DFT results

Task: estimate the r²SCAN result for gold incorporated on the palladium sublattice (AuPd) (next to 6 Ni and 6 Pd) in trigonal Co7Pd2Ni5 intermetallic (P3m1) (16.7% Au doping).
Answer: density of states within about 0.4 eV of the Fermi level 0.974 states/eV per atom, spin polarisation near the Fermi level -69.96 %, net spin moment of the cell 50.48 μB and largest spin moment on one atom 1.994 μB

In experiments on FeSn2 (I4/mcm), the ordered moment is 1.7 μB (for Fe, at 5 K).
Task: estimate the BLYP result for orthorhombic FeSn2 intermetallic (Fddd).
Answer: density of states within about 0.4 eV of the Fermi level 0.699 states/eV per atom, spin polarisation near the Fermi level -23.21 % and largest spin moment on one atom 2.053 μB

Task: estimate the SCAN+rVV10 result for orthorhombic TaVAl6 intermetallic (Cmmm).
Answer: density of states within about 0.4 eV of the Fermi level 0.202 states/eV per atom

Task: estimate the SCAN+rVV10 result for neutral strontium on the antimony site (SrSb) in hexagonal SrPdSb (strontium palladium antimonide) (P6_3/mmc) (simulation box of 24 atoms) (remark: doubtful).
Answer: density of states within about 0.4 eV of the Fermi level 0.426 states/eV per atom

Task: estimate the OFR2 result for lead incorporated on the germanium sublattice (PbGe) in antiperovskite Ca3GeN (1 out of 8).
Answer: density of states within about 0.4 eV of the Fermi level 0.660 states/eV per atom

Q: What does LDA give for hexagonal YLu intermetallic (P-6m2) (superlattice, 1/1 stacking)?
A: The density of states within about 0.4 eV of the Fermi level is 1.642 states/eV per atom.

Q: What does LAK give for SnGePb4 (P-3m1)?
A: The density of states within about 0.4 eV of the Fermi level is 0.242 states/eV per atom.

Task: estimate the GGA-PBEsol result for monoclinic SrCaPtAg intermetallic (C2).
Answer: density of states within about 0.4 eV of the Fermi level 0.425 states/eV per atom and highest zone-centre vibration of the computed cell 185.3 cm⁻¹